Computed values

According to r2SCAN+U, Fe3VP4O16 (Pm, no. 6) has an a-axis hole mass m_h,a of 7.8 m_0 and a m*_h,b of 18 m_0.
According to r2SCAN with HSE06 band edges, U(Pb) in UPbO4 (Pbcm, no. 57) (optimal growth conditions for forming the defect) (remark: further charges may be stable) has a ΔH_f (E_F = E_VBM + E_g/2) of 1.01 eV.
At the r2SCAN+rVV10 level, NbBiO4 (P-1, no. 2) shows an average volume per atom of 13.5 Å^3/atom. When NbBiO4 (P-1) is measured, the volume is 13.55 Å³/atom (diffraction).
According to GGA-PBEsol, Pd3PtFe2Re4 (P4mm, no. 99) has a magnetic moment per atom of 0.35 Bohr magnetons per atom.
According to r2SCAN+rVV10, a-La–Si–Al–O (16.9 at.% La, 12.7 at.% Si, 7.9 at.% Al and 62.5 at.% O) (remark: a learned potential made the glass) has a volumetric mass density of 4.546 g cm⁻³, an E-modulus of 80.681 GPa, an average cation CN of 5.522, a mean bond distance of 2.190 Å and a formation energy of -3.421 eV per atom.
At the HSE level, ZnCs2Se2 (Ibam, no. 72) shows a formation energy from the elements of -1.18 eV per atom.
At the r2SCAN with HSE06 band edges level, Mo on As's site in SbO(AsO4) (P212121) (in the growth that favours it most) (remark: further charges may be stable) shows a ΔH_f (E_F = E_VBM + E_g/2) of -0.25 eV.
According to GGA-PBEsol, PbSiP2 (I-42d, no. 122) (remark: doubtful: the cell is unstable against strain in DFT) has an elastic stiffness constant C11 of 130.7 GPa, an elastic stiffness constant C12 of 70.50 GPa, an elastic stiffness constant C13 of 43.58 GPa, an elastic stiffness constant C33 of 52.76 GPa and an elastic stiffness constant C44 of 20.97 GPa.
At the r2SCAN0 level, AlPbAgTe3 (Cm, no. 8) shows a theoretical E_g^dir of 2.559 eV.
According to r2SCAN+U, Fe2In2O7 (Fd-3m) has a partial DOS of Fe 3d states at E_F per eV and Fe atom of 0.18, a partial DOS of In 5s states at E_F per eV and In atom of 0.00, a partial DOS of In 5p states at E_F per eV and In atom of 0.007 and a partial DOS of O 2p states at E_F per eV and O atom of 0.18.
At the HSE level, the (Sn(C)–C(i)) defect complex in cubic diamond (C) (remark: Sn_C–C_i(+1) may not be converged; Sn_C–C_i(0) may not be converged) shows a transition level ε(0/+) measured from the VBM of 1.14 eV and a transition level ε(0/+) measured down from the CBM of 4.17 eV.
According to r²SCAN, W2MoAl (P42/mmc) has a distance between nearest molybdenum atoms of 2.46 Å, a distance between nearest tungsten atoms of 2.49 Å and a minimum tungsten–aluminum bond distance d_min of 2.76 Å.
At the r²SCAN level, Sn4Ag4Sr3 (Immm, no. 71) shows a lightness (L*) of 73, a CIELAB a* of -1, a b* of 5 and a CIE 1976 a,b chroma of 5.
At the GGA-PBEsol level, L10 IrTa shows an elastic Debye temperature θ_D of 329.8 K.
According to r2SCAN+rVV10, Ag2BiInS4 (Pmn21) (at 300 K) has a phonon frequency below which 50% of the heat is carried for a grain size of 100 nm of 30 cm⁻¹ and a phonon frequency below which 90% of the heat is carried for a grain size of 100 nm of 169 cm⁻¹.
According to r²SCAN, InPd4Ca2As3 (P-4m2, no. 115) has an imaginary part of the interband dielectric function at 0.5 eV of 75, an imaginary part of the interband dielectric function at 0.75 eV of 42, an imaginary part of the interband dielectric function at 1 eV of 25, an imaginary part of the interband dielectric function at 1.25 eV of 22, an imaginary part of the interband dielectric function at 1.5 eV of 17 and an imaginary part of the interband dielectric function at 2 eV of 8.9.
At the r²SCAN level, Pd6ZrLa (P4/mmm, no. 123) shows an average volume per atom of 17.3 Å^3/atom.
According to dielectric-dependent PBE0, a-Ga0.6Ca0.4O1.11N0.12 on top of GaN (remark: a learned potential made the glass) has a theoretical E_g (insulator) of 4.508 eV.
At the HSE level, P on Si's site next to vanadium (V, which isn't a vacancy) on Si's site in 4H-SiC (P63mc) shows a transition level ε(+/2+) measured from the VBM of 0.54 eV, a transition level ε(+/2+) measured down from the CBM of 2.60 eV, a transition level ε(0/+) measured from the VBM of 1.51 eV and a transition level ε(0/+) measured down from the CBM of 1.63 eV.
According to r²SCAN, Zn16CoY2 (R3m, no. 160) has a DOS at the Fermi level of 0.33 per eV per atom.
At the r²SCAN level, AuPd3Mg4 (10-11) (R-3m, no. 166) (top layer Au, then Mg and, on the other side, top layer Mg, then Pd, Mg, Pd, Mg and Pd) shows a surface energy averaged over both terminations of 1.36 J m⁻² and a mean tensile surface stress averaged over in-plane directions of 1.1 N/m.
According to HSE, GaIn2BAs4 (Pmm2, no. 25) has a theoretical E_g^dir of 0.588 eV.
According to DFT-LDA, Nb5Hf (Cmmm, no. 65) (under 7.5 GPa pressure) has an electronic density of states near the Fermi level (within about 0.2 eV) of 1.428 states/eV per atom.
According to HSE06+D3, BS (P-3m1, no. 164) has a theoretical E_g^dir of 4.422 eV.